First-principles data

Q: What does r2SCAN give for CdLiP2Sc (space group No. 156)?
A: The ion-clamped dielectric constant is 13.06.

Q: What does PBEsol give for CsCl-type ruthenium aluminide (-3% isotropic strain within the (001) plane)?
A: The N(E) within ~0.2 eV of E_F is 0.728 states/eV per atom, the average Fermi velocity is 5.864 10⁵ m/s, the direction-averaged Drude plasma frequency is 8.086 eV, the in-plane Drude plasma frequency is 8.071 eV, the intraband plasma energy for polarisation parallel to the c axis is 8.118 eV and the ρ_0λ averaged over transport directions is 5.426 10⁻¹⁶ Ω m².

Task: estimate the r2SCAN result for the neutral point defect H_i in β′-molybdenum trioxide (Mo-rich case, periodic cell with 32 atoms).
Answer: formation enthalpy -0.6 eV

Task: estimate the r2SCAN result for silver orthovanadate (space group No. 121).
Answer: V/N 15 A^3/atom
In the lab, Ag3VO4 (C2/c) shows a volume of 14.55 Å³/atom (153 K, diffraction).

Task: estimate the PET-OMAD-S (machine-learned potential) result for Ca2IP (space group No. 166) (remark: without LO-TO splitting).
Answer: highest Γ-point phonon frequency 252 cm⁻¹

Task: estimate the r2SCAN result for B2BaO6Sn (space group No. 149).
Answer: net spin moment 0.0 μB per atom

Q: What does PBEsol, from the optical spectrum give for TlInTe (space group P-3m1) (wavelength: 633, thickness: 10)?
A: The free-carrier plasma energy is 3.69 eV.

Q: What does PBEsol+D3 give for InB3N4 (space group P-43m) (+0.75% biaxial strain in the (001) plane)?
A: The directional harmonic mean hole mass ⟨1/m_h*⟩⁻¹ is 1.032 m_e.

Q: What does PBE give for rock-salt rubidium bromide (space group No. 225) (under an applied pressure of 4.5 GPa) (remark: doubtful)?
A: The isotropically averaged linear thermal expansion coefficient (TEC) at 300 K is 13.96 ×10⁻⁶ K⁻¹ and the thermodynamic Grüneisen parameter γ_th at 300 K is 1.136.
As measured, RbBr (Fm-3m) at ambient pressure has a Grüneisen parameter of 1.5 (298.15 K, thermodynamic). As measured, RbBr (NaCl type, Fm-3m) at ambient pressure has a linear thermal expansion coefficient of 38.9 10⁻⁶/K.

Q: What does PBE give for HfOSe (space group No. 198)?
A: The formation energy per atom is -2.3 eV/atom.

Task: estimate the PBE+SOC result for PbSn2 (space group No. 225) (at the lattice parameters of PtSn2).
Answer: average Fermi velocity 11.59 10⁵ m/s

Task: estimate the r2SCAN result for Na7Te2F3 (space group P4/mmm).
Answer: K_0 33 GPa

Task: estimate the r2SCAN+rVV10 result for beta-hafnium nitride bromide (space group No. 166).
Answer: static dielectric constant 10

Q: What does HSE06 give for tantalum oxyphosphate (space group No. 9)?
A: The calculated smallest direct gap is 5.30 eV.

Task: estimate the PBEsol+DMFT at 600 K, paramagnetic result for iron telluride (space group No. 119) (double counting: following, kelvin: 600).
Answer: DMFT band gap in the paramagnetic phase 1.0 eV, DMFT long-time local moment along one axis in the paramagnetic state, maximum over sites 3.7 Bohr magnetons and maximum instantaneous local moment along a single axis (DMFT) 3.79 Bohr magnetons

Task: estimate the r2SCAN+D3(BJ) result for Pt2SSe3 (space group P21/m) (remark: doubtful: the gap is so narrow that the bands may be crossed or inverted).
Answer: calculated VBM–CBM gap 0.0 eV

Task: estimate the r2SCAN result for O6Pb2ReTi (space group No. 12).
Answer: magnetization 0.00 T, magnitude of the spin polarisation P at the Fermi energy 0.0 % and energy advantage of parallel spin alignment over the best alternative arrangement -158.4 meV per magnetic atom

Q: What does r2SCAN+rVV10 give for As3Mo3Na2 (space group No. 187)?
A: The crystallographic density D_x is 5.58 g/cm3, the energy relative to competing phases is 43 meV per atom, the energy of cohesion is 4.03 eV/atom and the DOS(E_F) is 0.42 per eV per atom.

Task: estimate the r2SCAN result for ordered W0.5Mo0.5F3 (space group No. 13).
Answer: formation energy per atom -2.4 eV/atom

Task: estimate the r2SCAN result for NaBiCd2Se4 (space group P-3m1).
Answer: net spin moment 0.0 μB per atom

Q: What does PBEsol give for B20 rhenium monosilicide?
A: The N(E) within ~0.2 eV of E_F is 0.647 states/eV per atom, the Hill shear modulus is 105.5 GPa, the modulus of elasticity (Hill average) is 280.4 GPa, the elastic stiffness coefficient c11 is 351.5 GPa, the elastic stiffness coefficient c12 is 235.2 GPa and the elastic stiffness coefficient c44 is 157.0 GPa.

Q: What does PBE give for EuKO2 (space group No. 122)?
A: The formation energy per atom is -2.2 eV/atom.

Task: estimate the r2SCAN+rVV10 result for Br6Mg3Se8W4 (space group No. 149).
Answer: V/N 24 A^3/atom

Task: estimate the r2SCAN result for Na2NbSbO6 (space group P21/c).
Answer: calculated smallest direct gap 3.31 eV

Task: estimate the PBEsol result for Ga2InP3 (space group No. 119) (at the lattice parameters of InGa2As3).
Answer: directional harmonic mean hole mass ⟨1/m_h*⟩⁻¹ 0.086 m_e

Q: What does r2SCAN give for MgNaNbO4 (space group No. 5)?
A: The crystallographic density D_x is 3.73 g/cm3, the energy relative to competing phases is 86 meV per atom and the energy of cohesion is 5.66 eV/atom.

Task: estimate the r2SCAN result for ordered In0.25Ga0.75 (space group No. 31).
Answer: V/N 21 A^3/atom

Q: What does r2SCAN+U give for CoMn3O4 (space group No. 65)?
A: The net spin moment is 0.0 μB per atom.

Task: estimate the r2SCAN result for CsCuF4 (space group No. 140).
Answer: ion-clamped dielectric constant 2.42

Task: estimate the r2SCAN result for magnesium oxide.
Answer: crystallographic density D_x 3.63 g/cm3, energy relative to competing phases -1584 meV per atom and energy of cohesion 5.26 eV/atom
Experiment gives MgO (Fm-3m) a density of 3.58 g/cm³ (periclase, 298 K) and a cohesive energy of 1000 kJ/mol (not a direct heat of vaporisation).

Q: What does PBE give for L21-AlNi2Ti?
A: The V/N is 13 A^3/atom.

Task: estimate the PBEsol, Reuss's bound at 300 K result for HfIr8Sc (space group No. 38).
Answer: bulk modulus in the Reuss approximation at 300 K calculated with the PBEsol functional 292 GPa